Crystal; Space group; Method; Incompressibility [GPa]; measured
ScAl3; P63/mmc; r2SCAN meta-GGA; 92; ScAl3 (L12 ordered cubic, Pm-3m): bulk modulus 91.5 GPa (298 K)
V5CrRu4; P4/mmm; r2SCAN meta-GGA; 215; -
Fe3Ir8; C2/m; DFT (PBEsol); 298; -
HoRh4B4; P42/nmc; r2SCAN meta-GGA; 246; -
Zr4CuP; P4/mcc; r2SCAN meta-GGA; 127; -
Sr4Zn6F19; I23; r2SCAN meta-GGA; 67; -
HfNb2Ga; Cmcm; r2SCAN meta-GGA; 151; -
C4H20MnN4O18V6; P-1; r2SCAN+U+rVV10; 35; -
Ti4V3Mn5; Amm2; r2SCAN meta-GGA; 110; -
DyY3S6; P21/m; r2SCAN+rVV10; 88; -
YWN3; C2/c; r2SCAN meta-GGA; 72; -
Cs2CrO4; Pnma; r2SCAN meta-GGA; 25; -